Task: estimate the revTPSS result for Al6N5P (Cm).
Answer: computed smallest direct gap 0.747 eV

Q: What does DFT-PBEsol give for α-quartz silicon dioxide (P3121) (remark: without LO-TO splitting)?
A: The top optical phonon is 1132 cm-1.
In the lab, SiO2 (P3121) shows a highest zone-centre phonon of 1157 cm⁻¹ (1.5 K, infrared reflectivity fit).

Q: What does DFT-PBEsol give for Sc2Si (P63/mmc) (on the lattice of Sc2Al)?
A: The lowest optical phonon at the zone centre (negative if imaginary) is 129.6 cm⁻¹.

Task: estimate the DFT-r2SCAN result for Cr2SeSBr (Pnma).
Answer: volume 23.9 Å³/atom

Task: estimate the r²SCAN+U result for KMoF4 (P21/c).
Answer: density 3.73 g/cm³ and energy above competing phases 0 meV/atom

Q: What does DFT-r2SCAN give for rubidium polyphosphate (Cmcm)?
A: The volume is 18.7 Å³/atom.
Experiment gives RbPO3 (P21/c) a volume of 16.50 Å³/atom (diffraction).

Q: What does r²SCAN+rVV10 give for NiCdBr4 (R-3m)?
A: The computed band gap is 1.97 eV.

Task: estimate the DFT-r2SCAN result for LiFeNiGe (F-43m).
Answer: energy of formation -0.14 eV/atom